* Li3TaO4 (Pmn21): G0W0@r2SCAN, before the exciton calculated band gap by G0W0, before the exciton 8.00 eV
* PdIn2Te3 (P-3m1): r2SCAN with the coupling to phonons Sommerfeld coefficient γ in r2SCAN 13.90 mJ/(mol K²)
* LiPbCl3 (R3c): r2SCAN+rVV10 volume 23.7 Å³ per atom
* La2TiN3H (Immm): r²SCAN density 6.37 g/cm³, energy above competing phases -14 meV/atom, cohesive energy 5.65 eV/atom
* KTbTl4Pb2 (I4/mmm): a learned potential, quasi-harmonic to first order, on a structure that the potential relaxed and DFT didn't mean linear thermal expansion at 300 K by a learned potential 25.8 10⁻⁶/K, mean Grüneisen parameter at 300 K by a learned potential 2.15, thermal pressure coefficient at 300 K by a learned potential 3.19 MPa/K, thermal expansion along a at 300 K by a learned potential 25.4 10⁻⁶/K, thermal expansion along b at 300 K by a learned potential 25.4 10⁻⁶/K, thermal expansion along c at 300 K by a learned potential 26.4 10⁻⁶/K
* β-Ag2MoO4: r²SCAN density-of-states mass of the electrons 0.91 mₑ, electron mass in the lightest direction 0.96 mₑ, electron mass in the heaviest direction 0.96 mₑ, electrons' distance to the next band at their edge 0.57 eV, density-of-states mass of the holes 6.89 mₑ, hole mass in the lightest direction 3.80 mₑ
* MgP2TiS6 (C2), sheet, 1 layer: PBE+rVV10L (remark: not the ground state; doubtful: it includes the strain energy of another functional's geometry) cleavage energy 0.20 J/m²
* NiAs-type SnCu (P63/mmc), (10-10) facet, 7.1 Å thick: r²SCAN work function 4.25 eV
* MoSTe (P63mc), atomically thin sheet, 1L: r2SCAN+rVV10 (remark: doubtful) surface electron affinity 3.32 eV
* rhombohedral Gd2Fe17 (R-3m): r²SCAN largest atomic moment 7.42 μB, magnetisation 1.28 T, size of the spin polarisation at Fermi level 48 %, lead of parallel spins over the best other order -59 meV per magnetic atom [experiment: saturation magnetisation = 1.02 T (Th2Zn17 type, 4.2 K)]
* YNb3O6 (P-62m): GGA-PBE density 5.94 g/cm³, energy above competing phases -37 meV/atom, cohesive energy 7.13 eV/atom
* BaWON2 (Amm2): HSE calculated least direct gap 3.52 eV
* LiHgP (F-43m): DFT-LDA (remark: without LO-TO splitting) highest zone-center phonon frequency 274 cm⁻¹
* Na2AgCl3 (I4/mmm): r2SCAN+rVV10 volume 21.2 Å³ per atom
* WPo3O9 (P-3): r2SCAN, of the electrons alone, at long wavelengths birefringence 0.271, refractive index 2.372
* ordered Ba2Hf0.5Zr0.5Si2O8 (P4): DFT-LDA formation energy -3.36 eV per atom
* ZnSiAsBi (R3m): PET-OMAD-S (machine-learned potential) formation energy 0.06 eV per atom
* MnCoGa2 (P42/mnm): r²SCAN density 6.98 g/cm³, cohesive energy 3.57 eV/atom, states at Fermi level 0.34 per eV per atom
* Mg(OH)2·H2O (Cm): vdW-DF-cx net magnetic moment 0.00 μB per atom
* ordered In0.25Ga0.5Al0.25Sb (Pmn21): HSE calculated band gap 0.82 eV
* B1 PbS, at p = 2 GPa: GGA-PBEsol volume 24.9 Å³ per atom [experiment: PbS (Fm-3m) at ambient pressure: volume = 25.91 Å³/atom (150 K, diffraction)]
* NpIrP (I41md): r²SCAN largest atomic moment 3.53 μB, magnetisation 0.00 T, size of the spin polarisation at Fermi level 0.0 %, lead of parallel spins over the best other order -6 meV per magnetic atom
* PbSiCl6 (P312): PBEsol+D3 (remark: doubtful) mean electron effective mass 1.57 electron masses
* rock-salt ZrN (Fm-3m), at 7.5 GPa: optB88-vdW calculated band gap 0.00 eV [experiment: ZrN (Fm-3m) at ambient pressure: band gap = 0 eV (a metal, no gap)]